Computed values

At the r²SCAN+U level, Fe2Mo3O12 in Pbcn shows a crystallographic density Dx of 3.49 g/cm³ and a signed distance to the hull of all other phases (positive above) of -12 meV/atom.
According to r²SCANh, Ga2AlBN4 in P-42m (+2.25% biaxial strain in (001), no Poisson relaxation) has a calculated lowest direct bandgap of 3.840 eV.
At the GGA-PBEsol level, TiPd2 in I4/mmm shows a volume per atom of 14.9 Å3/atom.
At the HSE level, Lu6Ge4O17 in P2/c shows a calculated Eg^dir of 5.37 eV.
According to r²SCAN, Y3B2 in P-6m2 (remark: the magnetic order is undecided) has a magnetic moment of 0.14 Bohr magnetons per atom.
According to HSE, FrCuNpTe3 in Cmmm has a calculated Eg^dir of 1.28 eV.
According to r²SCAN, ordered Cs0.5Li0.5F in C2/c has a bulk modulus K of 33 GPa.
At the r²SCAN+rVV10 level, caesium azide (CsN3) in C2/m shows a volume per atom of 20.0 Å3/atom.
At the WC level, defect chalcopyrite mercury gallium sulfide in I-4 shows a volume per atom of 22.5 Å3/atom. Experiment gives it a volume of 22.21 Å³/atom (diffraction).
According to r²SCAN, Ni6Be5Si4 in P31m has an E_f of -0.43 eV per atom.
According to GFN1-xTB (tight binding), ordered Ga1.5Al0.5O3 in R3 (under biaxial strain of +2% in the (0001) plane) has a strain energy Es of 7.459 meV/atom and an avg. in-plane stress (+ = tension) of 5.645 GPa.
According to r²SCAN, Fe7Be5Si7 in I4mm has a largest local moment of 0.18 μB, a saturation magnetisation μ_0M_s of 0.01 T, an abs((N_↑ − N_↓)/(N_↑ + N_↓)) at EF of 76 % and a magnetic energy difference ΔE = E_other − EFM (lowest-energy other order) of 0.0 meV per magnetic atom.
At the GLLB-SC level, zinc-blende ZnS in F-43m (+0.5% uniaxial strain along [111]) shows a calculated bandgap energy of 3.71 eV. In experiments on unstrained ZnS (sphalerite, F-43m), the band gap is 3.6 eV (at Γ).
According to DFT-LDA, a 2D form of hafnium(IV) telluride (HfTe2) in P-3m1 (2 layers thick) has a cleavage energy Ecl of 0.31 J m⁻².
According to B3LYP, ordered Zr0.25Ti0.75O2 in P1 has a calculated bandgap energy of 4.41 eV.
At the linear response in PBEsol level, CaRhH2 in P4/mmm shows an EPC constant λ of 0.14.
According to r²SCAN, Rh2CoSb in I4/mmm has a crystallographic density Dx of 11.02 g/cm³, an atomisation energy per atom of 4.78 eV per atom and an electronic density of states at the Fermi level N(EF) of 0.30 per eV per atom.
According to r²SCAN, Li3BN2 in P42/mnm has a crystallographic density Dx of 1.78 g/cm³, a signed distance to the hull of all other phases (positive above) of -200 meV/atom and an atomisation energy per atom of 4.37 eV per atom. Measurements on Li3BN2 (α, tetragonal, P42212) find a density of 1.747 g/cm³ (calculated from X-ray cell).
At the r²SCAN level, Sc2AsSe in R-3m shows an electrical resistivity of a square nanowire 8 nm wide at room temperature (r2SCAN) of 36.3 micro-ohm cm and a weight resistivity due to phonon scattering (T = 300 K) of 93.7 μΩ cm g/cm³.
At the GGA-PBEsol level, Cs2LiAlF6 in R-3m shows a crystallographic density Dx of 4.52 g/cm³.
According to r²SCAN, Na2(BF4)F in I-42m has a magnetic moment of 0.00 Bohr magnetons per atom.
At the PET-OMat-S (machine-learned potential) level, SnSi4 in R3m shows a volume per atom of 23.2 Å3/atom.
At the rev-vdW-DF2 level, IBrCl in P21/c shows an E_f of -0.14 eV per atom.
According to r²SCAN, Ru3Sn in Pm-3n has a magnetic moment of 0.94 Bohr magnetons per atom.
According to r²SCAN, Na3AuO3 in P42/mnm has a calculated bandgap energy of 2.31 eV.
According to HSE06 defect energies in mass-action equilibrium, CuAlO2 doped to 10^20.58 cm⁻³ with magnesium, grown at 1100 °C in 10^−0.5 bar of hydrogen with anion and copper shares of 0.6 and 1 respectively, and subsequently annealed at 550 °C (remark: hydrogen from H2 or its compound with the anion, whichever gives it the lower chemical potential) has a log₁₀(p/cm⁻³) of 18.14 and a base-10 logarithm of the compensating charge per cubic centimeter of 14.58.
At the CHGNet 0.3.0 (machine-learned potential) level, AuGa2 in Fm-3m (+2.4% uniaxial strain along [001]) (remark: without LO-TO splitting) shows a maximum zone-center phonon frequency (no LO-TO splitting) of 86 cm^-1.
At the r²SCAN+rVV10 level, the (110) surface of TiNi2AuZn2 in P4mm (6.3 Å film) shows a work function Φ of 4.65 eV.
At the r²SCAN level, NbNiGa in Cmcm shows an E_f of -0.42 eV per atom.
At the optB88-vdW level, tetragonal palladium difluoride shows a density of electronic states g(E) within roughly 0.2 eV on either side of the Fermi level of 0.825 states/eV per atom.
At the GGA-PBEsol level, InAuPtSn in P3m1 shows a resistivity ρ at 300 K of 10.2 micro-ohm cm.
At the GGA-PBEsol level, titanium monoaluminide (TiAl) in I41/amd shows a ρλ figure of merit for basal-plane transport of 25.89 10⁻¹⁶ Ω m² and a ρλ along the c-axis of 17.84 10⁻¹⁶ Ω m².